Calculated properties

orthorhombic Cu$_{3}$Ge by r²SCAN => volume 12.4 Å³/atom
HfZrTiSe6 (P3m1) by HSE06+D3(BJ) => volume 22.6 Å³/atom
Zn0.255Cd0.745S (F-43m), random alloy by r²SCAN => volume 23.8 Å³/atom
CuTa4Te4Se4 (F-43m) by r²SCAN => volume 24.6 Å³/atom
HfRh2Ga (I4/mmm) by PET-MAD-S 1.6 (machine-learned potential) => volume 15.5 Å³/atom
Fe$_{3}$CoB$_{2}$ (Cmmm) by revTPSS => volume 8.7 Å³/atom
YbCu$_{4}$Ga$_{8}$ (I4/mmm) by r²SCAN => volume 15.2 Å³/atom; vs experiment: volume = 14.84 Å³/atom (296 K, diffraction)
Nb$_{6}$FeP$_{2}$ (P$\bar{6}$2m) by r²SCAN => volume 15.8 Å³/atom
PbO (Fm$\bar{3}$m) by HSE => volume 17.6 Å³/atom; vs experiment: PbO (P4/nmm): volume = 19.83 Å³/atom (295 K, diffraction)
KRhSe$_{2}$ (P$\bar{3}$m1) by r²SCAN => volume 23.1 Å³/atom
AgCu2Al2 (P3m1) by r²SCAN => volume 15.0 Å³/atom
Y2TaB6 (P6/mmm) by r²SCAN => volume 10.9 Å³/atom
Ag2InGaSe2Te2 (C2), +1% biaxial strain in the (001) plane by PET-OMAD-S+D3(BJ) (machine-learned potential) => volume 27.7 Å³/atom
Sc$_{6}$PdGa$_{5}$ (Cmmm) by r²SCAN => volume 18.6 Å³/atom
B$_{3}$AsO$_{6}$ (C2) by r²SCAN => volume 10.7 Å³/atom
LiZrSe$_{2}$ (P$\bar{3}$m1) by rev-vdW-DF2 => volume 20.2 Å³/atom
C$_{10}$F$_{8}$ (P2$_{1}$/c) by rVV10 => volume 12.0 Å³/atom; vs experiment: volume = 11.76 Å³/atom (100 K, diffraction)
In$_{3}$N$_{2}$As (Cm) by r²SCAN => volume 19.1 Å³/atom
HfZrGeC (P$\bar{6}$m2) by r²SCAN => volume 16.2 Å³/atom
Cr2Te2ICl (Pmm2) by r²SCAN+rVV10 => volume 27.3 Å³/atom
SrCaZnN$_{2}$ (I4mm) by PET-OMAD-S (machine-learned potential) => volume 17.2 Å³/atom
Fe$_{4}$CoPd$_{3}$B$_{4}$ (Amm2) by PET-OMat-S (machine-learned potential) => volume 10.3 Å³/atom
Co$_{2}$PtNi$_{3}$ (R$\bar{3}$m) by GGA-PBEsol => volume 11.3 Å³/atom
La$_{2}$Pt$_{3}$Al$_{9}$ (C2/c) by r²SCAN => volume 17.8 Å³/atom
V$_{10}$CuAu (C2/m) by GGA-PBEsol => volume 13.1 Å³/atom
TiZnSn (Amm2) by r²SCAN => volume 17.7 Å³/atom
Ba$_{4}$CaTe$_{5}$ (I4/mmm), +1.6% biaxial strain in the (110) plane by GGA-PBEsol => volume 41.1 Å³/atom
Pd12Cu3Zn (P4/mmm) by r²SCAN => volume 14.2 Å³/atom
LaMg$_{3}$Rh (P2$_{1}$/m) by r²SCAN => volume 23.3 Å³/atom
RbEuZrF7 (Cmcm) by r²SCAN => volume 18.0 Å³/atom
InGe (Fd-3m) by PET-OMAD-S (machine-learned potential) => volume 21.8 Å³/atom
ThW$_{6}$S$_{8}$ (R$\bar{3}$) by r²SCAN => volume 18.4 Å³/atom